Calculations on TlCdRhI6 (P312) with r2SCAN yield an average volume per atom of 40 Å³/atom.
Calculations on BaAg2SnS2Te2 (C2) with r2SCAN yield an average volume per atom of 30 Å³/atom.
Calculations on SrIn2S4 (strontium thioindate) (Cmcm) with r2SCAN yield an average volume per atom of 23 Å³/atom. Experiment gives SrIn2S4 (Fddd) a volume of 25.66 Å³/atom (diffraction).
With r2SCAN, we obtain for Cr3Ir5 (Cmmm) an average volume per atom of 14 Å³/atom.
Calculations on ZrRu2Zn (P4/mmm) with r2SCAN yield an average volume per atom of 15 Å³/atom.
Calculations on SrAuIn (P-6m2) with r2SCAN yield an average volume per atom of 28 Å³/atom.
With Stillinger-Weber (force field), we obtain for Cd2ZnS2Se (Imm2) an average volume per atom of 24 Å³/atom.
With vdW-DF2, we obtain for LiSePS (Pm) an average volume per atom of 22 Å³/atom.
Calculations on ScRuIn5 (P4/mmm) with PET-OMat-S (machine-learned potential) yield an average volume per atom of 22 Å³/atom.
With r2SCAN, we obtain for SmTcGe (P4/nmm) an average volume per atom of 20 Å³/atom.
With PBEsol, we obtain for GeSn3S7Se (R3m) an average volume per atom of 23 Å³/atom.
With HSE06, we obtain for Rh2Co4AlGa5 (I4/mmm) (remark: doubtful) an average volume per atom of 13 Å³/atom.
With PET-OMat-S (machine-learned potential), we obtain for VRuTaO6 (P4_2nm) an average volume per atom of 11 Å³/atom.
Calculations on Sr3MgSi2O8 (C2/c) with r2SCAN yield an average volume per atom of 13 Å³/atom. When Sr3MgSi2O8 (P21/c) is measured, the volume is 12.78 Å³/atom (diffraction).
With r2SCAN, we obtain for K2Ba2BiSb (P-4m2) (-2.25% (100) biaxial strain) an average volume per atom of 47 Å³/atom.
With revPBE, we obtain for ScNi2 (Fd-3m) an average volume per atom of 14 Å³/atom. In experiments on it, the volume is 13.72 Å³/atom (diffraction).